formula  space group  case  theory  remark  result  measured
HgBa₂CuO₄  P4/mmm  (001) plane strained biaxially by +1.5%  PBEsol  -  near-Fermi-level density of states (DOS, window half-width ≈ 0.2 eV) 0.094 states/eV per atom; energy difference ΔE with respect to the unstrained lattice 3.863 meV/atom; average of the two in-plane principal stresses (tension taken as positive) 2.445 GPa  -
ScZnSb  F-43m  -  PBEsol  -  near-Fermi-level density of states (DOS, window half-width ≈ 0.2 eV) 0.742 states/eV per atom; Fermi velocity averaged over the Fermi surface 4.820 10⁵ m/s  -
Co₂P  Fm-3m  -  PBE  doubtful  near-Fermi-level density of states (DOS, window half-width ≈ 0.2 eV) 0.537 states/eV per atom  -
ordered W₀.₅Mo₀.₅  P2₁/m  keeping the TiMo lattice  PBEsol  -  near-Fermi-level density of states (DOS, window half-width ≈ 0.2 eV) 0.531 states/eV per atom; Fermi velocity averaged over the Fermi surface 7.266 10⁵ m/s; direction-averaged Drude plasma frequency 7.992 eV; orientation-averaged ρλ product 7.131 10⁻¹⁶ Ω m²  -
face-centered cubic Pd  -  -  PBEsol  -  near-Fermi-level density of states (DOS, window half-width ≈ 0.2 eV) 2.120 states/eV per atom; Fermi velocity averaged over the Fermi surface 2.958 10⁵ m/s; direction-averaged Drude plasma frequency 7.461 eV; orientation-averaged ρλ product 4.068 10⁻¹⁶ Ω m²  plasma energy = 5.46 eV (Drude fit by eye to infrared optical constants)
L10 NiCu(1 1 0)  -  film 14.0 angstroms in thickness  PBEsol  -  near-Fermi-level density of states (DOS, window half-width ≈ 0.2 eV) 1.578 states/eV per atom  -
SnS  P4₂/mmc  -  PW91  -  near-Fermi-level density of states (DOS, window half-width ≈ 0.2 eV) 0.532 states/eV per atom; Fermi velocity averaged over the Fermi surface 4.426 10⁵ m/s  -
WTiCSi  Pmm2  -  r2SCAN  -  near-Fermi-level density of states (DOS, window half-width ≈ 0.2 eV) 0.699 states/eV per atom; Fermi velocity averaged over the Fermi surface 2.730 10⁵ m/s; direction-averaged Drude plasma frequency 3.772 eV; orientation-averaged ρλ product 11.97 10⁻¹⁶ Ω m²  -
Ni₃Ti₂S₂  R-3m  -  r2SCAN  -  near-Fermi-level density of states (DOS, window half-width ≈ 0.2 eV) 0.805 states/eV per atom; G_Hill 58.43 GPa; aggregate Young's modulus Y (VRH) 153.4 GPa; C11 191.9 GPa; C12 89.86 GPa; C13 103.4 GPa  -
ZrTiN  P4/nmm  -  PBE  -  near-Fermi-level density of states (DOS, window half-width ≈ 0.2 eV) 0.812 states/eV per atom  -
NbC  P-6m2  on the lattice of NbN  PBEsol+SOC  -  near-Fermi-level density of states (DOS, window half-width ≈ 0.2 eV) 0.716 states/eV per atom; Fermi velocity averaged over the Fermi surface 4.126 10⁵ m/s  -
RuTi₂C₂N  P-3m1  -  PBE  -  near-Fermi-level density of states (DOS, window half-width ≈ 0.2 eV) 0.637 states/eV per atom  -
Hf₂ZrAl  Pmm2  -  PBE  -  near-Fermi-level density of states (DOS, window half-width ≈ 0.2 eV) 0.902 states/eV per atom; Fermi velocity averaged over the Fermi surface 2.588 10⁵ m/s  -
ordered WGe₀.₅Si₀.₅  P-6m2  -  WC  -  near-Fermi-level density of states (DOS, window half-width ≈ 0.2 eV) 0.326 states/eV per atom; Fermi velocity averaged over the Fermi surface 4.552 10⁵ m/s  -
TiIrAl  I4mm  -  PBEsol  -  near-Fermi-level density of states (DOS, window half-width ≈ 0.2 eV) 0.852 states/eV per atom; Fermi velocity averaged over the Fermi surface 2.374 10⁵ m/s; G_Hill 80.34 GPa; aggregate Young's modulus Y (VRH) 209.3 GPa; C11 315.3 GPa; C12 100.5 GPa  -
Li  Im-3m  at 1 GPa  PBEsol  -  near-Fermi-level density of states (DOS, window half-width ≈ 0.2 eV) 0.474 states/eV per atom; Fermi velocity averaged over the Fermi surface 8.276 10⁵ m/s; G_Hill 4.22 GPa; aggregate Young's modulus Y (VRH) 11.70 GPa; C11 17.66 GPa; C12 16.43 GPa  Li (Im-3m) at ambient pressure: shear modulus = 4.22 GPa, Young's modulus = 11.8 GPa; Li (bcc, Im-3m) at ambient pressure: C11 = 13.5 GPa (298 K), C12 = 11.3 GPa (single crystal, 195 K, adiabatic)
B1 CdO  -  (111) plane strained biaxially by +1.5%  PBE+D3(BJ)  doubtful  near-Fermi-level density of states (DOS, window half-width ≈ 0.2 eV) 0.046 states/eV per atom  -
RuPdSi₂  P4/mmm  -  PBE  -  near-Fermi-level density of states (DOS, window half-width ≈ 0.2 eV) 0.443 states/eV per atom; Fermi velocity averaged over the Fermi surface 5.102 10⁵ m/s  -
B2 ScRu  Pm-3m  (001) plane strained biaxially by +1%  LDA  -  near-Fermi-level density of states (DOS, window half-width ≈ 0.2 eV) 0.878 states/eV per atom; Fermi velocity averaged over the Fermi surface 5.388 10⁵ m/s; direction-averaged Drude plasma frequency 7.592 eV; intraband plasma energy for polarisation parallel to the basal plane 7.565 eV; intraband plasma frequency ωp (E ∥ c) 7.646 eV; orientation-averaged ρλ product 6.209 10⁻¹⁶ Ω m²  -
Nb4CN3  P4/mmm  -  r2SCAN  -  near-Fermi-level density of states (DOS, window half-width ≈ 0.2 eV) 0.442 states/eV per atom; G_Hill 160.8 GPa; aggregate Young's modulus Y (VRH) 413.0 GPa; C11 530.3 GPa; C12 294.5 GPa; C13 135.5 GPa  -
HfZrGeSi  P4/mmm  -  LDA  -  near-Fermi-level density of states (DOS, window half-width ≈ 0.2 eV) 0.239 states/eV per atom; Fermi velocity averaged over the Fermi surface 4.110 10⁵ m/s  -
zinc-blende MoN  -  -  PBE  -  near-Fermi-level density of states (DOS, window half-width ≈ 0.2 eV) 1.057 states/eV per atom; Fermi velocity averaged over the Fermi surface 3.831 10⁵ m/s  -
TaWMoRh  F-43m  -  PBE  -  near-Fermi-level density of states (DOS, window half-width ≈ 0.2 eV) 1.213 states/eV per atom; Fermi velocity averaged over the Fermi surface 3.156 10⁵ m/s  -
fluorite-type LuH₂  -  -  WC  -  near-Fermi-level density of states (DOS, window half-width ≈ 0.2 eV) 0.193 states/eV per atom; Fermi velocity averaged over the Fermi surface 7.164 10⁵ m/s  -
WMoCAl  P3m1  -  r2SCAN  -  near-Fermi-level density of states (DOS, window half-width ≈ 0.2 eV) 0.581 states/eV per atom; Fermi velocity averaged over the Fermi surface 3.526 10⁵ m/s; direction-averaged Drude plasma frequency 4.226 eV; intraband plasma energy for polarisation parallel to the basal plane 4.756 eV; intraband plasma frequency ωp (E ∥ c) 2.887 eV; orientation-averaged ρλ product 11.34 10⁻¹⁶ Ω m²  -
theta-TaN  -  -  AM05+SOC  -  near-Fermi-level density of states (DOS, window half-width ≈ 0.2 eV) 0.027 states/eV per atom  -
PtCuAl₄  I422  -  PBEsol  -  near-Fermi-level density of states (DOS, window half-width ≈ 0.2 eV) 0.383 states/eV per atom; direction-averaged Drude plasma frequency 6.834 eV; intraband plasma energy for polarisation parallel to the basal plane 7.082 eV; intraband plasma frequency ωp (E ∥ c) 6.311 eV; orientation-averaged ρλ product 9.632 10⁻¹⁶ Ω m²; ρλ perpendicular to the c-axis 9.328 10⁻¹⁶ Ω m²  -
IrCu  P4/mmm  keeping the NiCu lattice  PBEsol  -  near-Fermi-level density of states (DOS, window half-width ≈ 0.2 eV) 1.114 states/eV per atom; Fermi velocity averaged over the Fermi surface 4.452 10⁵ m/s  -
C15 ZrMo₂  -  -  r2SCAN  -  near-Fermi-level density of states (DOS, window half-width ≈ 0.2 eV) 0.513 states/eV per atom; direction-averaged Drude plasma frequency 5.088 eV; orientation-averaged ρλ product 12.06 10⁻¹⁶ Ω m²  -
HfTiNbN₃  I4mm  -  PBEsol  -  near-Fermi-level density of states (DOS, window half-width ≈ 0.2 eV) 0.376 states/eV per atom; G_Hill 161.9 GPa; aggregate Young's modulus Y (VRH) 408.5 GPa; C11 524.5 GPa; C12 266.3 GPa; C13 112.8 GPa  -
HfTaNb₂C₄  P4/mmm  -  PBEsol  -  near-Fermi-level density of states (DOS, window half-width ≈ 0.2 eV) 0.309 states/eV per atom; G_Hill 220.1 GPa; aggregate Young's modulus Y (VRH) 533.8 GPa; C11 692.7 GPa; C12 118.8 GPa; C13 117.7 GPa  -
Ag₂In  R-3m  -  PBE  doubtful  near-Fermi-level density of states (DOS, window half-width ≈ 0.2 eV) 0.309 states/eV per atom  -